{"compound": "zircon gadolinium vanadate", "experiment": "highest zone-centre phonon = 884 cm⁻¹ (Raman)", "method": "harmonic phonons (r²SCAN+U, with PBEsol+U's Born charges)", "lowest q = 0 optical phonon wavenumber at the r2SCAN+U level (negative for an unstable mode) [cm-1]": 88, "max. phonon frequency at q = 0 (r2SCAN+U, without NAC) [cm-1]": 904, "min ω_ph(q) over cell-doubling q (r2SCAN+U, < 0 if imaginary) [cm-1]": 47, "r2SCAN+U most negative phonon frequency (0 if no imaginary modes) [cm-1]": 0, "maximum phonon frequency ω_max calculated with r²SCAN+U [cm-1]": 957, "mean phonon wavenumber at the r²SCAN+U level [cm-1]": 378}